1. Mn2Fe3VO8 [Cm]: r2SCAN+U computed band gap 0.82 eV
2. layered LiRhO2 [R-3m, #166], +1.6% strain along [11-20], no Poisson relaxation: DFT-PBE computed band gap 1.36 eV
3. 2H-SiC [P63mc], -1% biaxial strain in the (10-10) plane: GW (G₀W₀@PBE) computed band gap 3.10 eV [lab value: unstrained SiC (2H, P63mc): band gap 3.2 eV]
4. rhombohedral Ca2ZrN2 (calcium zirconium nitride) [R-3m, #166]: DFT-HSE06 computed band gap 0.00 eV
5. AlSb (aluminum antimonide): GW (G₀W₀@PBE) computed band gap 1.64 eV [lab value: band gap 1.6 eV (zincblende, 0 K)]
6. hexagonal KCaCO3F(11-20) [P-6m2, #187], 7.7 Å slab: HSE06@PBE computed band gap 5.49 eV
7. fluorite CdF2 [Fm-3m], on the lattice of CaF2: r2SCAN0 computed band gap 6.31 eV [lab value: unstrained CdF2 (cubic fluorite, Fm-3m): band gap 8.0 eV]
8. MgZnSSe [P3m1], at 3 GPa: DFT-PBEsol computed band gap 1.76 eV
9. orthorhombic Ba3GeS5 [Pnma, #62]: DFT-HSE06 computed band gap 3.17 eV [lab value: band gap 3.0 eV (orthorhombic, single crystal)]
10. BiSbSTe2, nanosheet: SCAN computed band gap 0.92 eV
11. KTaO3 [Fd-3m]: DFT-HSE06 computed band gap 4.82 eV [lab value: band gap 4.6 eV (powder)]
12. rhombohedral SnP2S6 [R3, #146]: DFT-HSE06 computed band gap 2.27 eV [lab value: band gap 2.3 eV (layered rhombohedral R3, single crystal, UV-Vis-NIR transmission)]
13. monoclinic LaSbOSe2 [P2/c, #13]: DFT-r2SCAN computed band gap 0.80 eV [lab value: LaSbOSe2 (P4/nmm): band gap 1.0 eV (powder, diffuse reflectance)]
14. rhombohedral BiSbSeTe2 [R3m, #160], nanosheet, 1-layer: HSE06@PBE computed band gap 1.12 eV
15. Ti2CGe MAX phase [P6_3/mmc, #194], uniaxial strain ∥ [0001]: +1.5%: DFT (LDA) computed band gap 0.00 eV [lab value: unstrained Ti2CGe (P63/mmc): band gap 0 eV (a metal, no gap)]
16. rhombohedral BaHgO2 (barium mercury oxide) [R-3m, #166], (0001) in-plane biaxial strain of -1%: GW (G₀W₀@PBE) computed band gap 4.14 eV